At the DFT-r2SCAN level, PtZn4 (#87) shows an average atomic basin volume of platinum from Bader analysis of 20.3 Å^3 and an average atomic basin volume of zinc from Bader analysis of 12.4 Å^3.

According to r2SCAN+rVV10, amorphous (SiO2)0.969(P2O5)0.031 (remark: a learned potential made the glass) has a harmonic phonon specific heat at 100 K of 0.259 J/g·K, a harmonic phonon specific heat at 150 K of 0.407 J/g·K, a harmonic phonon specific heat at 200 K of 0.533 J/g·K, a harmonic phonon specific heat at 250 K of 0.640 J/g·K, a harmonic phonon specific heat at 300 K of 0.731 J/g·K and a harmonic phonon specific heat at 400 K of 0.871 J/g·K.

According to r2SCAN+U, CsInNpCl6 (P312) has a magnitude of the In quadrupole coupling constant of 37.0 MHz, a maximum indium nuclear quadrupole resonance (NQR) frequency of 6.17 MHz, a V_zz at the Cl nucleus of 4.63 ×10²¹ V/m², a η of the EFG at Cl of 0.66, a magnitude of the Cl quadrupole coupling constant of 9.14 MHz and a maximum chlorine nuclear quadrupole resonance (NQR) frequency of 4.89 MHz.

At the DFT-r2SCAN level, YBiO2S (#156) shows an average energy of the polar longitudinal-optic modes of 51 meV.

At the DFT-r2SCAN level, LaZr8 (#139) shows an electron count per formula unit in the interstitial region of 0.05.

Experimentally, Fe0.7Si0.3 (alloy, amorphous) has a saturation magnetisation of 1.22 T. According to DFT-r2SCAN, Fe7Si3 (#166) has a site magnetic moment (max.) of 2.75 μ_B, a net magnetization of 0.00 T, a magnitude of the spin polarization at the Fermi level of 0.00 % and an energy by which FM order is favored over the best competing order of -10 meV per magnetic atom.

According to DFT-HSE06, a vacancy on the O sublattice in cubic lanthana has a double donor level (2+/1+) above E_v of 3.08 eV, a double donor level (2+/1+) below E_c of 1.86 eV, a donor level (1+/0) above E_v of 4.19 eV, a donor level (1+/0) below E_c of 0.76 eV, an acceptor level (0/1-) above E_v of 4.56 eV and an acceptor level (0/1-) below E_c of 0.38 eV.

At the DFT-r2SCAN level, Nd8PoO3(AsO4)7F (#1) shows an average volume per atom of 13.7 A^3/atom.

At the DFT-r2SCAN level, a Zr dopant on a Ga site complexed with a C dopant on an O site in β-gallium(III) oxide (remark: C_O–Zr_Ga(+5) has rearranged away from the named sites; C_O–Zr_Ga(+5) may not be converged) shows a complex binding energy for C_{O}[4+] + Zr_{Ga}[1+] ⇌ (C_{O}–Zr_{Ga})[5+] (positive if bound) of -1.60 eV.

At the DFT-r2SCAN level, Ba2BiSbO6 (C2/m) (+2% uniaxial strain along [100]) shows a lattice parameter a of 10.68 Å, a length of lattice vector b of 6.017 Å, a lattice parameter c of 6.120 Å, a calculated density of 7.346 g/cm3, a mean distance to the closest neighbouring atom of 2.180 Å and a shortest bond length from O to its first coordination sphere of 2.002 Å.

According to DFT-r2SCAN, Ba3GaN3 (P21/c) has an average volume per atom of 20.0 A^3/atom.

At the DFT-r2SCAN level, Ca2Pd4AuGa3 (#115) shows an absorptive part of the interband relative permittivity at 0.5 eV of 77, an absorptive part of the interband relative permittivity at 0.75 eV of 55, an absorptive part of the interband relative permittivity at 1 eV of 37, an absorptive part of the interband relative permittivity at 1.25 eV of 31, an absorptive part of the interband relative permittivity at 1.5 eV of 21 and an absorptive part of the interband relative permittivity at 2 eV of 13.

At the DFT-r2SCAN level, Sc4N2Se3 (#12) (at a temperature of 600 K) shows a lattice thermal conductivity κ_L of an individual 100 nm crystallite along the a axis of 1.7 W/(m K), a κ_L along b in a single 100 nm grain of 2.9 W/(m K) and a single-grain lattice thermal conductivity κ_l (c axis, 100 nm grain) of 1.9 W/(m K).

At the DFT-r2SCAN level, Ag6AuGa (P4/mmm) shows a lightness in the CIE L*a*b* color space of 95, a CIELAB a* of -1, a yellowness (b*) of 3 and a colour coordinate C* (CIELAB) of 3.

At the DFT-r2SCAN level, RbHfF5 (#64) shows an average phonon frequency of the Rb atoms of 72 cm^-1, an average phonon frequency of the Hf atoms of 175 cm^-1 and an average phonon frequency of the F atoms of 308 cm^-1.

At the HSE06+D3(BJ) level, C4H9Cl2F3O3PTeSb (#14) shows an effective mass of electrons of 1.28 m_0.

According to DFT-r2SCAN, Sr2Ir4GeSb3 (P-4m2) has a lightness in the CIE L*a*b* color space of 74, a CIELAB a* of 1, a yellowness (b*) of 6 and a colour coordinate C* (CIELAB) of 6.

According to r2SCAN+U+rVV10, Rb3NaCo2Br8 (#164) has an average Rb Bader charge of 0.88 e, an average Na Bader charge of 0.87 e, an average Co Bader charge of 1.09 e and an average Br Bader charge of -0.71 e.

At the PET-MAD-S 1.6+D3(BJ) (machine-learned potential) level, CdHg2Zn3S6 (P3m1) shows a lowest optical phonon frequency at Γ (imaginary shown as negative) of 16.76 cm^-1, an average lattice thermal conductivity at 300 K of 1.166 W/(m K), a κ_L perpendicular to c at 300 K of 1.572 W/(m K), a lattice contribution to the c-axis thermal conductivity at 300 K of 0.354 W/(m K) and a κ_l,avg (300 K, no isotope scattering) of 1.186 W/(m K).

According to r2SCAN+rVV10, amorphous C40Si31H29 at 1.736 g/cm³ (remark: a learned potential made the glass; this method failed its lab check; its conductivities tend to be low) has a κ_AF(100 K) of 0.253 W/(m K), a κ_AF(150 K) of 0.375 W/(m K), a κ_AF(200 K) of 0.466 W/(m K), a κ_AF(250 K) of 0.531 W/(m K), a κ_AF(400 K) of 0.641 W/(m K) and a κ_AF(500 K) of 0.677 W/(m K).

According to DFT-PBEsol, CrRu2ZnGa (#123) (m/n superlattice, m = 1, n = 1) has a formation energy per atom of -0.06 eV atom⁻¹.

According to DFT-r2SCAN, LiSr4BiTe3 (#59) has a calculated bandgap of 1.57 eV.

At the r2SCAN+rVV10 level, amorphous (Al2O3)0.419(SiO2)0.529(Y2O3)0.051 (remark: a learned potential made the glass) shows a harmonic phonon specific heat at 100 K of 0.238 J/g·K, a harmonic phonon specific heat at 150 K of 0.392 J/g·K, a harmonic phonon specific heat at 200 K of 0.524 J/g·K, a harmonic phonon specific heat at 250 K of 0.632 J/g·K, a harmonic phonon specific heat at 300 K of 0.720 J/g·K and a harmonic phonon specific heat at 400 K of 0.847 J/g·K.

According to DFT-r2SCAN, TbAgTe2 (#113) has a n (E ⊥ c) of 3.199 and a refractive index n_c (E ∥ c) of 3.065.

According to DFT-r2SCAN, Ti6GaAs2 (#189) has a magnitude of the As quadrupole coupling constant of 23.8 MHz and a maximum arsenic nuclear quadrupole resonance (NQR) frequency of 11.9 MHz.

At the DFT-r2SCAN level, NaInOSe (#26) shows an In 5s orbital occupancy per atom of 0.8, a barycentre of the filled part of the In 5s band referenced to the valence band edge E_v of -4.67 eV, an In 5p orbital occupancy per atom of 1.2, a barycentre of the filled part of the In 5p band referenced to the valence band edge E_v of -3.37 eV, an O 2p orbital occupancy per atom of 5.0 and a barycentre of the filled part of the O 2p band referenced to the valence band edge E_v of -1.87 eV.

At the DFT-r2SCAN level, the (0001) YNb3S6 surface (#193) (terminated by a half layer of Y over 3 S) shows an out-of-plane displacement of outer yttrium atoms (positive away from the slab centre) of -0.33 Å.

At the DFT-HSE06 level, YCd2SbO6 (R3) (+0.75% shear strain between [0001] and [11-20]) shows a lowest optical phonon frequency at Γ (imaginary shown as negative) of 88.39 cm^-1.

According to r2SCAN+U+rVV10, RbCoFe2Br8 (P1) has an average volume per atom of 30.9 A^3/atom.

At the DFT-PBEsol level, neutral Hf on the Nb site in LaHfNbN3 (#11) (pure-element reservoirs, 24-atom supercell) shows a ΔE_f of -0.61 eV.

Measurements on Te (P3121) find a C11 of 32.7 GPa (trigonal, single crystal), a C12 of 9 GPa (single crystal, 293 K, ultrasonic), a C13 of 24.9 GPa (single crystal), a C33 of 72.2 GPa (single crystal, 295 K, sound velocity) and a C44 of 30.94 GPa (single crystal). At the r2SCAN+rVV10 level, trigonal Te (P3121) shows a stiffness coefficient c11 of 33.6 GPa, a stiffness coefficient c12 of 9.2 GPa, a stiffness coefficient c13 of 24.2 GPa, a stiffness coefficient c33 of 72.3 GPa, a stiffness coefficient c44 of 32.6 GPa and a stiffness coefficient c14 of 12.7 GPa.

According to DFT-HSE06, SnSi3Ge6 (Cm) has an average volume per atom of 23.1 A^3/atom.